Computed values

SrAl2O4 [C2] | MS-B86bl | mean atomic volume: 14.3 Å^3/atom [measured: SrAl2O4 (P21): volume 13.71 Å³/atom (diffraction)]
triclinic Ag₄Al₃ [P1̄, #2] | DFT (r2SCAN) | ratio of absorption cross-section to particle volume for a small sphere suspended in water at wavelengths of 400 to 700 nm: 13 μm²/μm³ | ratio of absorption cross-section to particle volume for a small sphere suspended in water at wavelengths of 700 to 1350 nm: 3.0 μm²/μm³
orthorhombic Pb₂Cu₃O₂(NO₃)₂(SeO₃)₂ [Cmc2₁, #36] | r2SCAN+rVV10 | 44 component of the elastic stiffness tensor in Voigt notation: 24.4 GPa | 55 component of the elastic stiffness tensor in Voigt notation: 15.7 GPa | 66 component of the elastic stiffness tensor in Voigt notation: 9.1 GPa
rhombohedral Mg₂PtZn₃ [R3̄m, #166], (011̄2) surface, top layer half a plane of Zn, then Mg | DFT (r2SCAN) | specific surface energy: 1.26 J/m2